Simulation summary

r2SCAN gives ZnHfMoO<sub>6</sub> (I4<sub>1</sub>/amd, no. 141) an average volume per atom of 13 A^3/atom.
vdW-DF3-opt2 predicts that NbB<sub>3</sub> (R-3m, no. 166) has an average volume per atom of 10 A^3/atom.
r2SCAN predicts that TiNiRu<sub>5</sub> (P4/mmm, no. 123) has an average volume per atom of 14 A^3/atom.
r2SCAN gives Ca<sub>3</sub>Ag<sub>2</sub>Zn<sub>4</sub> (C2/m, no. 12) an average volume per atom of 22 A^3/atom.
r2SCAN gives La3Pt2 (R-3) an average volume per atom of 28 A^3/atom.
r2SCAN gives HgZnF<sub>4</sub> (C2/c, no. 15) an average volume per atom of 13 A^3/atom.
r2SCAN predicts that HfV<sub>3</sub>C<sub>2</sub>As<sub>2</sub> (P3m1, no. 156) has an average volume per atom of 13 A^3/atom.
r2SCAN gives Pd<sub>8</sub>Al<sub>2</sub>S (C2/m, no. 12) an average volume per atom of 15 A^3/atom.
r2SCAN gives FeCoAl<sub>2</sub> (I4/mmm, no. 139) an average volume per atom of 12 A^3/atom.
SevenNet-0 (machine-learned potential) gives MoPd<sub>2</sub> (Immm, no. 71) an average volume per atom of 15 A^3/atom.
PBEsol+D3(BJ) gives CaS<sub>2</sub> (Immm, no. 71) an average volume per atom of 22 A^3/atom.
rev-vdW-DF2 gives 4H-SnS<sub>2</sub> (P6<sub>3</sub>mc, no. 186) (at a pressure of 2 GPa) an average volume per atom of 22 A^3/atom.
LDA predicts that cubic InN has an average volume per atom of 15 A^3/atom. Experiment gives InN (P63mc) a volume of 15.39 Å³/atom (diffraction).
Stillinger-Weber (force field) gives Cd<sub>2</sub>ZnSe<sub>3</sub> (I-4m2, no. 119) (at a pressure of 1.5 GPa) an average volume per atom of 25 A^3/atom.
r2SCAN gives LiNbO3-type MnSnO<sub>3</sub> an average volume per atom of 12 A^3/atom. When MnSnO3 (R-3) is measured, the volume is 12.02 Å³/atom (diffraction).
r2SCAN predicts that Ti<sub>2</sub>V<sub>3</sub>Mn (R-3m, no. 166) has an average volume per atom of 14 A^3/atom.
PBEsol predicts that PbGeTe6 (P4/mmm) (+0.8% biaxial strain in the (110) plane) has an average volume per atom of 31 A^3/atom.
HSE06 gives Ta<sub>8</sub>Hg (I4/mmm, no. 139) an average volume per atom of 18 A^3/atom.
r2SCAN predicts that YGaAl<sub>2</sub>N<sub>4</sub> (Pmm2, no. 25) has an average volume per atom of 12 A^3/atom.
AM05 predicts that V<sub>4</sub>Mo<sub>3</sub>Ru<sub>2</sub> (P-3m1, no. 164) (at a pressure of 4 GPa) has an average volume per atom of 14 A^3/atom.
r2SCAN gives TiTaRe<sub>4</sub> (F-43m, no. 216) an average volume per atom of 16 A^3/atom.
r2SCAN gives Li<sub>14</sub>Mg<sub>4</sub>Cd<sub>2</sub>ZnSi<sub>7</sub>Te<sub>28</sub> (I-4, no. 82) an average volume per atom of 31 A^3/atom.
mBEEF predicts that B19 VPt (at a pressure of 2.5 GPa) has an average volume per atom of 14 A^3/atom. When VPt (P4/mmm) at ambient pressure is measured, the volume is 14.08 Å³/atom (diffraction).
r2SCAN gives Mg<sub>5</sub>HgSSe<sub>5</sub> (R3, no. 146) an average volume per atom of 26 A^3/atom.
r2SCAN gives MnFe<sub>2</sub>Al<sub>3</sub> (P4/mmm, no. 123) (remark: doubtful: it relaxed to a cell whose proportions differ from the given one's by over 8%) an average volume per atom of 13 A^3/atom.
PBEsol gives Pb<sub>2</sub>CoTeO<sub>6</sub> (R-3, no. 148) (+1.2% strain applied along the [0001] axis) an average volume per atom of 13 A^3/atom. Experiment gives unstrained Pb2CoTeO6 (Fm-3m) a volume of 12.82 Å³/atom (diffraction).
PET-OMat-S (machine-learned potential) gives RbScGeBr<sub>3</sub>Cl<sub>3</sub> (P1, no. 1) an average volume per atom of 35 A^3/atom.
r2SCAN+rVV10 predicts that LiCuGa<sub>2</sub>Se<sub>4</sub> (I-4, no. 82) has an average volume per atom of 22 A^3/atom.
r2SCAN+SOC predicts that A15 V<sub>3</sub>Sn (-1.5% isotropic strain within the (111) plane) has an average volume per atom of 15 A^3/atom. Experimentally, unstrained V3Sn (Pm-3n) has a volume of 14.99 Å³/atom (diffraction).
r2SCAN+rVV10 gives Ca<sub>3</sub>Fe<sub>2</sub>O<sub>4</sub>Cl<sub>2</sub> (I4/mmm, no. 139) an average volume per atom of 14 A^3/atom.
r2SCAN gives Ba<sub>2</sub>PdSn<sub>2</sub> (C2/m, no. 12) an average volume per atom of 33 A^3/atom.
r2SCAN+rVV10 predicts that Sr<sub>3</sub>Pt<sub>2</sub>Sb<sub>4</sub> (C2/m, no. 12) has an average volume per atom of 27 A^3/atom.